Calculated properties

r2SCAN+rVV10 predicts that Ba₂GeSe₄ (P2₁/m, monoclinic) has an atomic volume of 30.7 Å³/atom. In the lab, it shows a volume of 30.72 Å³/atom (diffraction).
r2SCAN predicts that GaMnFe₂ (P4/mmm, tetragonal) has an atomic volume of 12.6 Å³/atom.
vdW-DF2 gives Hf3Fe4Al (R-3m) an atomic volume of 15.3 Å³/atom.
r2SCAN+rVV10 gives C₁₂H₈O₁₀P₂W₂ (P1̄, triclinic) an atomic volume of 13.5 Å³/atom. In the lab, it shows a volume of 13.95 Å³/atom (103 K, diffraction).